DFT results

formula; space group; case; functional; V/N [Å³/atom]; experiment
SrB2; #191; -; GGA-PBE; 14.0; -
Cs3CuO3; P-62m; -; GGA-PBE; 26.3; -
VMnAs; P-62m; -; DFT-LDA; 12.3; VMnAs (P4/nmm): volume = 14.97 Å³/atom (diffraction)
Mo2Ti4CN; #164; -; GGA-PBEsol; 12.9; -
rock salt CaS; #225; -; PBE+D3(BJ); 22.4; volume = 23.03 Å³/atom (diffraction)
Cr2BeO4; #62; -; r2SCAN+U; 9.1; -
BeZnSeTe; P3m1; -; optB86b-vdW+U; 22.6; -
LiGeBr3; #161; -; r²SCAN; 29.3; -
Ag2Se; #139; -; DFT-LDA; 20.0; Ag2Se (P212121): volume = 19.80 Å³/atom (diffraction)
CuBa2O2Cl; #166; -; AM05; 24.9; volume = 24.99 Å³/atom (diffraction)
rock salt AgBr; -; -; r²SCAN; 24.2; volume = 24.07 Å³/atom (diffraction)
ReIrLi2O6; #146; +2% (0001) biaxial strain; SevenNet-0 (machine-learned potential); 10.4; -
C15 Ir2Th; -; -; r²SCAN; 18.8; volume = 18.60 Å³/atom (diffraction)
rock-salt HfN; Fm-3m; +3% uniaxial strain along [001]; r²SCAN; 11.8; unstrained HfN (Fm-3m): volume = 11.53 Å³/atom (diffraction)
GaCs3Cl6; #216; -; r²SCAN; 35.0; -
anti-CdI2-type Ti2O; -; -; GGA-PBE; 12.4; -